Simulation summary

Compound  Symmetry  System  Method  Remark  Highest zone-center phonon [cm⁻¹]  measured
La5AuS8  I-4, no. 82  -  PET-OMat-S+D3(BJ) (machine-learned potential)  without LO-TO splitting  290  -
UBi2O6  P-3m1, no. 164  +3% biaxial strain in the (0001) plane  r2SCAN  without LO-TO splitting  650  -
antiperovskite La3InN  -  +3% biaxial strain in the (001) plane  PET-OMat-S (machine-learned potential)  without LO-TO splitting  311  -
CsPbCO3F  P-6m2, no. 187  +1% biaxial strain in the (0001) plane  r2SCAN  without LO-TO splitting  1419  unstrained CsPbCO3F (P-6m2): highest zone-centre phonon = 1407 cm⁻¹ (vibrational spectroscopy)
NiCd8  I4/mmm  -  MACE-MPA-0 (machine-learned potential)  without LO-TO splitting  130  -
ZnSb2  P21/c, no. 14  -  r2SCAN+rVV10  without LO-TO splitting  222  -
InGa3AsBi3  R3m  on the lattice of InGa3AsSb3  r2SCAN  without LO-TO splitting  260  -
Ba2SeS  I41/amd  -  r2SCAN+rVV10  without LO-TO splitting  190  -